Calculated properties

compound	space group	functional	volume [Å³/atom]	observed
selenium(IV) oxide (SeO2)	P212121, No. 19	r²SCAN+rVV10	14.4	SeO2 (P42/mbc): volume 14.65 Å³/atom (173 K, diffraction)